Within GGA-PBEsol, the Ca-Zn-Ga compound CaZnGa3 [I4mm, no. 107] is found to have a C33 of 135.6 GPa, a C44 of 38.66 GPa, a ν (Hill average) of 0.272, a longitudinal sound velocity v_l (polycrystalline) of 4.419 km s⁻¹, a S-wave velocity of the polycrystalline material of 2.474 km s⁻¹ and a θ_D from elastic constants of 308.4 K.
perovskite KMgF3 [Pm-3m] was studied in AM05, where its C33 equals 126 GPa, its C44 equals 44.2 GPa and its C66 equals 44.2 GPa. Experimentally, it has a C44 of 50 GPa (298 K, ultrasonic pulse superposition).
Within GGA-PBEsol, the Ca-Sc-Zn compound CaSc4Zn5 [P4/mmm, no. 123] is found to have a C33 of 105.7 GPa, a C44 of 59.65 GPa, a ν (Hill average) of 0.249, a longitudinal sound velocity v_l (polycrystalline) of 5.168 km s⁻¹, a S-wave velocity of the polycrystalline material of 2.988 km s⁻¹ and a θ_D from elastic constants of 370.7 K.
gamma-Ge3N4 [Fd-3m] was studied in r2SCAN+D4, where its C33 equals 412 GPa, its C44 equals 247 GPa and its C66 equals 247 GPa.
Within GGA-PBEsol, the scandium tin carbide Sc3SnC2 [P6_3/mmc, no. 194] is found to have a C33 of 184.2 GPa, a C44 of 56.95 GPa, a ν (Hill average) of 0.316, a longitudinal sound velocity v_l (polycrystalline) of 5.767 km s⁻¹, a S-wave velocity of the polycrystalline material of 2.992 km s⁻¹ and a θ_D from elastic constants of 394.3 K.
CaB3O3(OH)5·4H2O [P21/c] was studied in r²SCAN, where its C33 equals 51.3 GPa, its C44 equals 19.8 GPa and its C66 equals 13.6 GPa.
the Rh-Cu compound RhCu4 [I4/m, no. 87] was studied in GGA-PBEsol, where its C33 equals 235.5 GPa, its C44 equals 89.42 GPa, its ν (Hill average) equals 0.355, its longitudinal sound velocity v_l (polycrystalline) equals 5.196 km s⁻¹, its S-wave velocity of the polycrystalline material equals 2.466 km s⁻¹ and its θ_D from elastic constants equals 362.2 K.
chlorargyrite (AgCl) was studied in r2SCAN+D3, where its C33 equals 78.6 GPa, its C44 equals 4.9 GPa and its C66 equals 4.9 GPa. Experimentally, it has a C44 of 6.892 GPa (single crystal, 20 K, ultrasonic).
the gallium oxide Ga2O3 [P6_3/mmc, no. 194] was studied in GGA-PBEsol, where its C33 equals 327.2 GPa, its C44 equals 95.90 GPa, its ν (Hill average) equals 0.327, its longitudinal sound velocity v_l (polycrystalline) equals 7.132 km s⁻¹, its S-wave velocity of the polycrystalline material equals 3.618 km s⁻¹ and its θ_D from elastic constants equals 555.6 K. When Ga2O3 (C2/m) is measured, the Poisson's ratio is 0.31 (single crystal, resonant ultrasound spectroscopy) and the Debye temperature is 738 K.
Within GGA-PBEsol, the calcium zinc gold nitride Ca2ZnAuN [P4/mmm, no. 123] is found to have a C33 of 148.7 GPa, a C44 of 39.06 GPa, an unscreened plasma energy averaged over polarisation directions of 4.941 eV, an in-plane Drude plasma frequency of 4.612 eV, a free-carrier plasma energy in the c direction of 5.542 eV and a product of resistivity and electron mean free path, averaged over directions of 11.95 10⁻¹⁶ Ω m².
the La-Sc-Ni-Sn compound LaScNi2Sn2 [P-3m1, no. 164] was studied in HISS, where its C33 equals 146.2 GPa, its C44 equals 50.59 GPa, its ν (Hill average) equals 0.269, its longitudinal sound velocity v_l (polycrystalline) equals 4.794 km s⁻¹, its S-wave velocity of the polycrystalline material equals 2.696 km s⁻¹ and its θ_D from elastic constants equals 325.0 K.
TiSeS [P-4m2] was studied in r2SCAN+D3(BJ), where its C33 equals 28.19 GPa, its C44 equals 8.49 GPa and its ν (Hill average) equals 0.283.
C2HfN2Ti3 [R3m, no. 160] was studied in GGA-PBEsol, where its C33 equals 508.4 GPa, its C44 equals 207.3 GPa, its ν (Hill average) equals 0.210, its longitudinal sound velocity v_l (polycrystalline) equals 8.370 km s⁻¹, its S-wave velocity of the polycrystalline material equals 5.069 km s⁻¹ and its θ_D from elastic constants equals 769.6 K.
Within GGA-PBEsol, the lithium titanium fluoride Li2TiF6 [P-31m, no. 162] is found to have a C33 of 128.7 GPa, a C44 of 42.74 GPa, a ν (Hill average) of 0.236, a longitudinal sound velocity v_l (polycrystalline) of 5.974 km s⁻¹, a S-wave velocity of the polycrystalline material of 3.509 km s⁻¹ and a θ_D from elastic constants of 534.4 K.
Within BEEF-vdW, zinc-blende HgSe is found to have a C33 of 44.5 GPa, a C44 of 17.9 GPa and a C66 of 17.9 GPa. As measured, HgSe (F-43m) has a C44 of 22.01 GPa (300 K, 10 MHz ultrasonic pulse-echo).
Within GAM, Ca4BiTe2Br [I4/mmm] is found to have a C33 of 42.31 GPa, a C44 of 15.75 GPa, a ν (Hill average) of 0.235, a longitudinal sound velocity v_l (polycrystalline) of 3.486 km s⁻¹, a S-wave velocity of the polycrystalline material of 2.052 km s⁻¹ and a θ_D from elastic constants of 208.0 K.
Within GGA-PBEsol, Cs2Rb2BeP2 [R-3m] is found to have a C33 of 36.42 GPa, a C44 of 3.99 GPa, a ν (Hill average) of 0.322, a longitudinal sound velocity v_l (polycrystalline) of 2.766 km s⁻¹, a S-wave velocity of the polycrystalline material of 1.419 km s⁻¹ and a θ_D from elastic constants of 141.9 K.
KAl3(SO4)2(OH)6 [R-3m] was studied in AM05, where its C33 equals 59.2 GPa, its C44 equals 35.8 GPa and its C66 equals 66.0 GPa.
the Ta-Co-Ir compound Ta2CoIr3 [R-3m, no. 166] was studied in r²SCAN, where its C33 equals 530.5 GPa, its C44 equals 115.4 GPa, its ν (Hill average) equals 0.312, its longitudinal sound velocity v_l (polycrystalline) equals 5.128 km s⁻¹, its S-wave velocity of the polycrystalline material equals 2.679 km s⁻¹ and its θ_D from elastic constants equals 362.3 K.
Within GGA-PBEsol, the scandium titanium silicide ScTiSi [P4/nmm, no. 129] is found to have a C33 of 229.1 GPa, a C44 of 63.49 GPa, an unscreened plasma energy averaged over polarisation directions of 2.804 eV, an in-plane Drude plasma frequency of 3.242 eV, a free-carrier plasma energy in the c direction of 1.602 eV and a product of resistivity and electron mean free path, averaged over directions of 16.96 10⁻¹⁶ Ω m².
Within vdW-DF3-opt2, B2 ClTl is found to have a C33 of 47.2 GPa, a C44 of 10.9 GPa and a C66 of 10.9 GPa. Experiment gives ClTl (Pm-3m) a C44 of 7.6 GPa (single crystal).
Within GGA-PBEsol, the Pd-Au-Zn compound Pd2Au2Zn [I4/mmm, no. 139] is found to have a C33 of 206.2 GPa, a C44 of 76.77 GPa, an unscreened plasma energy averaged over polarisation directions of 6.823 eV, an in-plane Drude plasma frequency of 6.852 eV, a free-carrier plasma energy in the c direction of 6.763 eV and a product of resistivity and electron mean free path, averaged over directions of 10.87 10⁻¹⁶ Ω m².
Within GGA-PBEsol, GdAlO3 perovskite [Pnma] is found to have a C33 of 372 GPa, a C44 of 135 GPa and a C66 of 150 GPa.
YAB (Al3B4O12Y) was studied in r2SCAN+D4, where its C33 equals 278 GPa, its C44 equals 76.8 GPa and its C66 equals 104 GPa. When it is measured, the C33 is 270.9 GPa (295 K, ultrasonic pulse-echo) and the C44 is 74.9 GPa (295 K, ultrasonic pulse-echo).